Experimental results

Q: What unit cell volume has been measured for FeO (wüstite, Fm-3m, Z = 4, actual composition about Fe0.95O)?
A: 79.9 Å³.

Q: What unit cell volume has been measured for SiO2 (beta cristobalite, Fd-3m, Z = 8)?
A: 367.1 Å³.

Task: give the experimental result for La2Co2Se2O3 (I4/mmm, Z = 2, 300 K, diffraction).
Answer: unit cell volume 303.2 Å³

Q: What unit cell volume has been measured for TaAgSe2O7 (Cmcm, Z = 4, 293 K, diffraction)?
A: 614.3 Å³.

Q: What unit cell volume has been measured for RbC6Br4O2 (P212121, 52 atoms per cell, 293 K, diffraction)?
A: 1051 Å³.

Task: give the experimental result for TlNi2S2 (I4/mmm, Z = 2, diffraction).
Answer: unit cell volume 183.6 Å³

Task: give the experimental result for CaTeCO5 (Pbca, 64 atoms per cell, diffraction).
Answer: unit cell volume 827 Å³

Q: What unit cell volume has been measured for H4C3N (P21/c, Z = 4, 183 K, diffraction)?
A: 305.4 Å³.

Task: give the experimental result for Gd (hcp, P63/mmc, 2 atoms per cell, 293 K).
Answer: unit cell volume 65.68 Å³

Task: give the experimental result for TiNiO3 (R-3, hexagonal axes, 30 atoms per cell, diffraction).
Answer: unit cell volume 302.5 Å³

Q: What unit cell volume has been measured for Li2PbGeS4 (tetragonal, I-42m, 16 atoms per cell, 173 K)?
A: 330.1 Å³.

Q: What unit cell volume has been measured for KNa3WO5 (C2/m, 40 atoms per cell, diffraction)?
A: 605.3 Å³.